DFT results

a Pourbaix diagram (r2SCAN+rVV10, with tabulated energies of ions and oxides) run on Tl2CdSnSe4 in P4/nbm, no. 125 finished: largest share of its atoms other than O and H that dissolve or leave as gas at pH 7 from −0.7 to 0.7 V = 88 %, volume of the solids with oxygen that it turns into where it is least stable at pH 7 from −0.7 to 0.7 V, over its own = 0.2, largest driving force to decompose in water at pH 7 from −0.7 to 0.7 V = 0.62 eV per atom
a Pourbaix diagram (r2SCAN, with tabulated energies of ions and oxides) run on Tl2Hg6Te7 in P-42_1m, no. 113 finished: largest share of its atoms other than O and H that dissolve or leave as gas at pH 7 from −0.7 to 0.7 V = 60 %, volume of the solids with oxygen that it turns into where it is least stable at pH 7 from −0.7 to 0.7 V, over its own = 0.0, largest driving force to decompose in water at pH 7 from −0.7 to 0.7 V = 0.38 eV per atom